| Compound | Space group | Case | Functional | Result | measured |
|---|---|---|---|---|---|
| monoclinic Ag2ZrBr6 | C2/m | - | DD-r2SCANH with spin-orbit coupling | calculated E_gap 3.96 eV | - |
| L12 ZrIr3 | Pm-3m | - | LDA | D(E) averaged from about 0.2 eV below to about 0.2 eV above EF 0.677 states/eV per atom; mean magnitude of the group velocity on the Fermi surface 5.324 10⁵ m/s | - |
| cubic ordered AuAl0.75Ga1.25 | P-43m | - | PET-OMAD-S (machine-learned potential) | ΔHf -0.31 eV atom⁻¹ | - |
| CuSbS2 | Pnma | - | HSEsol | calculated smallest direct gap 1.71 eV; calculated density 5.14 g cm⁻³; formation energy with respect to competing phases -34 meV/atom | smallest direct gap = 1.41 eV (orthorhombic chalcostibite, powder, UV-VIS-NIR diffuse reflectance), density = 4.959 g/cm³ (chalcostibite, natural mineral, specific gravity) |
| hexagonal boron nitride | P-6m2 | isolated sheet, 3 layers | rev-vdW-DF2 | energy of cleavage 0.38 J/m² | - |
| cuprite cuprous oxide | - | -1.5% biaxial strain in the (001) plane, other dimensions held | LDA (VWN) | hole effective mass mh* harmonically averaged over directions 0.319 m₀ | unstrained Cu2O (cuprite, Pn-3m): hole mass = 0.7 m_e (single crystal, 1.2 K, magneto-absorption up to 32 T with exciton level fit) |
| B2 InY | - | - | PBEsol | D(E) averaged from about 0.2 eV below to about 0.2 eV above EF 0.493 states/eV per atom; mean magnitude of the group velocity on the Fermi surface 4.247 10⁵ m/s | - |
| ZnSb2O4 | I222 | - | HSE06 | calculated E_gap 3.40 eV | - |
| cubic Li3Tl | Fm-3m | - | linear response in r2SCAN | electron-phonon coupling constant λ 0.63 | - |
| tetragonal niobium arsenide | I41md | - | PET-OMAD-S (machine-learned potential) | average volume per atom 17.2 Å³/atom | volume = 17.39 Å³/atom (diffraction) |
| monoclinic Lu4AlNbO10 | Cc | -1.2% biaxial strain in the (100) plane | PBE | hole effective mass mh* harmonically averaged over directions 5.449 m₀; E_strained − E_unstrained 1.796 meV/atom; mean in-plane stress σ∥ (positive = tensile) -1.696 GPa | - |
| CdI2-type CaI2 | P-3m1 | - | r2SCAN | calculated density 3.81 g cm⁻³; formation energy with respect to competing phases -728 meV/atom; atomization energy per atom 3.40 eV atom⁻¹ | density = 3.956 g/cm³, cohesive energy = 224.7 kcal/mol, or 3.248 eV per atom |
| CuZn4PS3 | P3m1 | - | a calculation of effective masses (r2SCAN on HSE06's structure, without spin-orbit coupling) | smallest principal effective mass of holes 0.18 m₀; vertical energy spacing from the valence band edge to the next band below 0.00 eV; minimum CB to CB+1 separation ΔE_min around the CBM 0.62 eV; closest approach in energy of the top valence band to the next lower band around the VBM 0.00 eV; splitting between the spin-up and spin-down conduction band minima 0.00 eV; depth of the highest opposite-spin valence state below the valence band maximum 0.00 eV | - |
| tetragonal NaVH5 | P4/nmm | - | PBE | calculated density 2.55 g cm⁻³; atomization energy per atom 2.63 eV atom⁻¹; D(EF) 0.05 per eV per atom | - |
| Pt3Ga7 | Im-3m | - | PBEsol | mean linear thermal expansion coefficient at 300 K (full QHA, PBEsol) 11.5 10⁻⁶/K; magnitude ratio of negative to positive mode contributions to the CTE at 300 K (PBEsol) 4 % | - |
| rhombohedral LiVH3 | R-3c | - | r2SCAN | calculated density 2.43 g cm⁻³; atomization energy per atom 2.99 eV atom⁻¹ | - |
| NiRuAl2 | P4/mmm | - | PET-OMat-S (machine-learned potential) | frequency of the lowest Γ-point optical mode (negative values denote imaginary frequencies) 160.7 cm-1 | - |
| Cs4Te2Cl3 | I4/mmm | - | r2SCAN+rVV10 | net magnetization 0.00 μB/atom | - |
| Be3As2 | Ia-3 | - | r2SCAN | calculated density 3.95 g cm⁻³; formation energy with respect to competing phases 31 meV/atom; atomization energy per atom 3.57 eV atom⁻¹ | - |
| cubic potassium hexafluoroaluminate | Fm-3m | - | r2SCAN+rVV10 | lowest zone-center optical phonon frequency -86 cm-1; highest phonon frequency at Γ with the non-analytical term correction 678 cm-1 | - |
| maricite-type AgMgVO4 | - | Li_Mg defect | the study of a defect (r2SCAN, against HSE06's band edges, with one trapped carrier's self-interaction removed) | ΔHf of the defect at EF = E_VBM + Eg/2 in its most favorable growth limit -0.08 eV; photon energy at the acceptor emission maximum 2.34 eV; classical energy barrier to non-radiative capture at the defect 1.92 eV | - |
| hexagonal Mg6Cd2Ga | P-62m | - | r2SCAN | calculated density 3.89 g cm⁻³; formation energy with respect to competing phases -3 meV/atom; atomization energy per atom 1.81 eV atom⁻¹; D(EF) 0.35 per eV per atom | - |
| trigonal ordered Mg0.8Cd0.2S | P3m1 | - | HSEsol | net magnetization 0.00 μB/atom | - |
| monoclinic copper ferrite | Cm | - | r2SCAN | saturation magnetization 0.46 T; abs((N_↑ − N_↓)/(N_↑ + N_↓)) at EF 23 %; magnetic energy difference ΔE = E_other − EFM (lowest-energy other order) -182 meV per magnetic atom | CuFe2O4 (phase not stated): saturation magnetisation = 0.17 T (saturation) |
| rhombohedral BiAl2AsO6 | R3 | - | r2SCAN+rVV10 | calculated E_gap 3.69 eV | - |
| KCuThSe3 | Cmcm | - | r2SCAN, of the electrons alone | refractive index (RI) 2.389 | - |
| SiC: 4H-SiC with 1 C and 1 N added, and 2 Si removed, structure bb7d85 | - | - | PBEsol | energy difference ΔE with respect to the starting configuration -7.39 eV | - |
| tetragonal ordered Sc0.25In0.75N | P4/mmm | under -3% of biaxial strain in the (001) plane | PBE | calculated width of the largest electronic gap close to EF 0.308 eV; calculated gap between the highest occupied and lowest unoccupied levels 0.308 eV | - |
| trigonal TlGaPAs | P3m1 | +1% uniaxial strain along [0001] | PBE | calculated E_gap 0.00 eV | - |
| LiAs2F7 | Cm | - | r2SCAN+rVV10 | ΔHf -2.42 eV atom⁻¹ | - |
| tetragonal Rh2CuAl | P4/mmm | - | r2SCAN | D(E) averaged from about 0.2 eV below to about 0.2 eV above EF 0.957 states/eV per atom; mean magnitude of the group velocity on the Fermi surface 2.845 10⁵ m/s | - |
| cubic TiNbRu2 | Fm-3m | at 5 GPa | SevenNet-0 (machine-learned potential) | frequency of the lowest Γ-point optical mode (negative values denote imaginary frequencies) 70.64 cm-1 | - |